Calculated properties

| formula | space group | system | theory | result | experimental value |
|---|---|---|---|---|---|
| Cd₂HgS₃ | Cmc2₁ | conduction electrons | HSE06 + spin-orbit coupling | Seebeck coefficient at 600 K (doping 1e+18 per cm³) -339 μV/K; Seebeck coefficient at 600 K (doping 1e+19 per cm³) -158 μV/K; Seebeck coefficient at 600 K (doping 1e+20 per cm³) -49 μV/K | - |
| cubic perovskite NbSrO₃ | Pm3̄m | -0.8% biaxial strain parallel to (111) | CHGNet 0.3.0 (machine-learned potential) | volume 13.6 Å³/atom | unstrained NbSrO3 (Pnma): volume 13.07 Å³/atom (diffraction) |
| Hf2MnTe4 | C2/m | - | HSE06 hybrid DFT | largest spin moment on one atom 4.334 μB | - |
| La2Co2Ge2N | C2/m | - | r²SCAN + spin-orbit coupling | spin magnetisation 0.22 T | - |
| barium cadmium tantalate | P3̄m1 | - | r2SCAN meta-GGA | energy above hull 0.0 meV/atom; cohesive energy 6.31 eV/atom; density 7.84 g/cm³; formation energy with spin-orbit coupling -3.060 eV/atom | - |
| PtPd₁₄Ni | Amm2 | - | r2SCAN meta-GGA | volume 14.8 Å³/atom | - |
| CrMgF₆ | R3̄ | - | r²SCAN+U | isochoric specific heat at 298 K 0.836 J/(g K) | - |
| TaNb2Pt3 | Pmma | - | r2SCAN meta-GGA | elastic constant (C44) 93.9 GPa; elastic constant (C55) 134 GPa; elastic constant (C66) 93.8 GPa | - |